First-principles data

crystal, symmetry, system, theory, volume [Å³/atom], measured
trigonal CaInVF6, "P312, No. 149", -, r2SCAN+rVV10, 17.2, -
NiAs-type NbS, P63/mmc, +1% uniaxial strain along [1-100], r2SCAN+SOC, 15.7, unstrained NbS (P63/mmc): volume 15.42 Å³/atom (diffraction)
triclinic Li4SnSiS6, "P1, No. 1", +4.5% uniaxial strain parallel to [100], PBEsol+D3, 20.2, -
orthorhombic NiGa2Al6, "Immm, No. 71", -, r²SCAN, 17.1, -
monoclinic Sc2InGaN4, "P2/m, No. 10", "biaxial ε∥ = +2.4%, (001) plane", r²SCAN, 11.7, -
RhIrCuGe, F-43m, -, r²SCAN, 13.2, -
orthorhombic CsCuMnSe2, "Cmme, No. 67", -, r2SCAN+rVV10, 26.6, -
trigonal Cs2Ce2Se3S, "P3m1, No. 156", -, r2SCAN+rVV10, 34.0, -